First-principles data

NbV3C4 (Pm-3m); GGA-PBE; volume: 10 Å³ per atom
Ac2HAsO2 (P3m1); r²SCAN; volume: 20 Å³ per atom
chalcopyrite LiInS2; GGA-PBE; volume: 23 Å³ per atom; vs experiment: LiInS2 (Pna21): volume = 22.43 Å³/atom (diffraction)
K4NiO4 (P42/nmc); r²SCAN; volume: 18 Å³ per atom
NiBeB (Pnma); r²SCAN; volume: 8 Å³ per atom
H-LaBO3 (P21/m); r²SCAN; volume: 13 Å³ per atom; vs experiment: volume = 12.86 Å³/atom (diffraction)
LiMo2O4 (P-1); r2SCAN+rVV10; volume: 11 Å³ per atom
Hf3ScN4 (Pm-3m); GGA-PBEsol; volume: 11 Å³ per atom